DFT results

When O3-NaRhO2 (space group R-3m) is calculated with DFT-PBEsol (remark: doubtful), the phonon thermal conductivity along the c-axis at 300 K is 8.052 W/(m K).
We ran DFT-PBEsol on wurtzite MgSe (space group P63mc) (at 6 GPa) (remark: doubtful) and found that its phonon thermal conductivity along the c-axis at 300 K is 5.353 W/(m K).
We ran DFT-PBEsol on GaAl2N3 (space group I4/mmm) (+1% uniaxial strain along [100]) (remark: doubtful) and found that its phonon thermal conductivity along the c-axis at 300 K is 17.91 W/(m K).
We ran DFT-PBEsol on A-type Y2O3 (space group P-3m1) (remark: doubtful) and found that its phonon thermal conductivity along the c-axis at 300 K is 6.154 W/(m K). Measurements on Y2O3 (Ia-3) find a thermal conductivity of 12.8 W/(m K) (295 K).